When Au4In3Sb3 [P3m1] is calculated with DFT-r2SCAN, the lattice constant a is 4.588 Å and the lattice constant c is 13.28 Å.
We ran DFT-r2SCAN on BaMgCu [P4/nmm] ((001) in-plane biaxial strain of +1%) and found that its lattice constant a is 4.398 Å, its lattice constant c is 9.418 Å, its density is 4.106 g/cm³, its mean distance to the nearest neighbour is 2.960 Å, its shortest distance from Mg to its first shell of neighbours is 2.738 Å and its longest distance from Mg to its first shell of neighbours is 3.110 Å.
We ran DFT-r2SCAN on TaNb2P3 [Imm2] and found that its lattice constant a is 3.332 Å, its lattice constant b is 3.332 Å, its lattice constant c is 34.36 Å, its density is 8.003 g/cm³ and its mean distance to the nearest neighbour is 2.536 Å.
When BaAgNiAl5 [C2/m] (uniaxial [010] strain of -1.5%) is calculated with DFT-r2SCAN, the lattice constant a is 8.396 Å, the lattice constant b is 10.06 Å, the lattice constant c is 8.361 Å, the density is 4.729 g/cm³, the mean distance to the nearest neighbour is 2.553 Å and the shortest distance from Ni to its first shell of neighbours is 2.294 Å.
We ran DFT-PBEsol on an As_Se center (site 2 of 4) in FeSb2Se4 [P-1] (1 out of 16) (remark: not the ground state) and found that its lattice constant a is 3.851 Å, its lattice constant b is 6.549 Å, its lattice constant c is 13.56 Å, its mean distance from the doped site to its nearest neighbour is 2.383 Å and its change in volume per atom is -0.967 %.
We ran DFT-r2SCAN on InB4N5 [Imm2] and found that its lattice constant a is 2.704 Å, its lattice constant b is 14.03 Å, its lattice constant c is 3.871 Å, its density is 5.157 g/cm³ and its mean distance to the nearest neighbour is 1.624 Å.
We ran DFT-r2SCAN on Zr2Si [I4/mcm] (uniaxial [001] strain of -0.75%) and found that its lattice constant a is 6.644 Å, its lattice constant c is 5.252 Å, its density is 6.031 g/cm³, its mean distance to the nearest neighbour is 2.761 Å, its shortest distance from Si to its first shell of neighbours is 2.626 Å and its longest distance from Si to its first shell of neighbours is 2.828 Å. Experiment gives unstrained Zr2Si (I4/mcm) a density of 5.8 g/cm³. Experiment gives unstrained Zr2Si (tetragonal, I4/mcm) a = 6.609 Å.
We ran DFT-r2SCAN on a Be_Mg center in MgCd3S4 [P3m1] (1 out of 4) and found that its lattice constant a is 4.092 Å, its lattice constant c is 13.35 Å, its mean distance from the doped site to its 4 nearest neighbours is 2.226 Å and its change in volume per atom is -2.351 %.
When MgCu5S5Se [P3m1] ((0001) in-plane biaxial strain of +1.5%) is calculated with DFT-r2SCAN, the lattice constant a is 3.793 Å, the lattice constant c is 18.08 Å, the density is 4.285 g/cm³, the mean distance to the nearest neighbour is 2.274 Å, the shortest distance from Mg to its first shell of neighbours is 2.383 Å and the longest distance from Mg to its first shell of neighbours is 2.451 Å.
When V3NbFe2 [P4/mmm] is calculated with DFT-PBEsol, the lattice constant a is 2.924 Å, the lattice constant c is 8.946 Å, the density is 7.759 g/cm³ and the mean distance to the nearest neighbour is 2.519 Å.
When a F_S center (site 3 of 3) in Zn2SSe [Pm] (1 out of 6) is calculated with DFT-r2SCAN, the lattice constant a is 6.732 Å, the lattice constant b is 3.908 Å, the lattice constant c is 9.524 Å, the mean distance from the doped site to its 4 nearest neighbours is 2.272 Å and the change in volume per atom is -1.010 %.
When Pb4SSe2Te [R3m] (pressure: 4 GPa) is calculated with DFT-HSE06, the lattice constant a is 4.288 Å, the lattice constant c is 41.99 Å, the density is 8.543 g/cm³, the mean distance to the nearest neighbour is 3.005 Å, the shortest distance from S to its first shell of neighbours is 2.941 Å and the longest distance from S to its first shell of neighbours is 2.946 Å.
We ran DFT-r2SCAN on Ti5Ru6Zn [Immm] and found that its lattice constant a is 4.315 Å, its lattice constant b is 6.128 Å and its lattice constant c is 12.89 Å.
When Ca2AgAuAs2 [P-6m2] is calculated with DFT-r2SCAN, the lattice constant a is 4.432 Å, the lattice constant c is 7.906 Å, the density is 6.603 g/cm³ and the mean distance to the nearest neighbour is 2.783 Å.
We ran DFT-r2SCAN on a Hg_Cd center in perovskite CsCdF3 (1 out of 7) and found that its lattice constant a is 4.503 Å, its mean distance from the doped site to its 6 nearest neighbours is 2.307 Å and its change in volume per atom is 1.029 %.
We ran DFT-r2SCAN on Ge2Si11C [Imm2] (pressure: 12 GPa) and found that its lattice constant a is 3.634 Å, its lattice constant b is 3.637 Å, its lattice constant c is 36.17 Å, its density is 3.238 g/cm³, its mean distance to the nearest neighbour is 2.213 Å and its shortest distance from Ge to its first shell of neighbours is 2.280 Å.
When CaAl2B2O7 [R32] (pressure: 2 GPa) is calculated with DFT-r2SCAN, the lattice constant a is 4.775 Å, the lattice constant c is 23.43 Å, the density is 2.451 g/cm³, the mean distance to the nearest neighbour is 1.527 Å, the shortest distance from Ca to its first shell of neighbours is 2.365 Å and the longest distance from Ca to its first shell of neighbours is 2.365 Å.
We ran DFT-HSE06 on Na2BaSiSe4 [I-42m] and found that its lattice constant a is 7.446 Å, its lattice constant c is 8.151 Å, its density is 3.875 g/cm³ and its mean distance to the nearest neighbour is 2.554 Å.
We ran PBE+D3 on beta-GeS2 [P2_1/c] and found that its lattice constant a is 6.723 Å, its lattice constant b is 16.133 Å, its lattice constant c is 11.272 Å and its cell angle β is 90.97 degrees. As measured, it has a = 6.695, b = 16.037, c = 11.423 Å (monoclinic layered, single crystal, 300 K, single-crystal X-ray diffraction, on the paper's own axes).
We ran vdW-DF2 on Cs2W3O9(TeO3) [P6_3] and found that its lattice constant a is 7.505 Å and its lattice constant c is 12.847 Å. When it is measured, a = 7.328, c = 12.408 Å (296 K, diffraction).
When Cr3B4 [Immm] is calculated with r2SCAN+rVV10, the lattice constant a is 2.923 Å, the lattice constant b is 2.982 Å and the lattice constant c is 12.864 Å. When it is measured, a = 2.949, b = 2.992 Å (powder, X-ray diffraction, on the paper's own axes).
When L21 VFe2Ga is calculated with DFT-PBEsol, the lattice constant a is 5.645 Å, the density is 8.582 g/cm³ and the mean distance to the nearest neighbour is 2.444 Å. In the lab, it shows a = 5.77 Å.
When Sr3Cu2Sc2O5S2 [I4/mmm] is calculated with DFT-r2SCAN, the lattice constant a is 4.072 Å and the lattice constant c is 25.923 Å. In experiments on Sr3Cu2Sc2O5S2 (I4/mmm), a = 4.07, c = 26.02 Å (powder X-ray diffraction).
When Ta5VAu2 [P-4m2] is calculated with DFT-r2SCAN, the lattice constant a is 5.186 Å, the lattice constant c is 5.135 Å, the density is 16.23 g/cm³, the mean distance to the nearest neighbour is 2.646 Å and the mean distance from Au to its 12 nearest neighbours is 2.890 Å.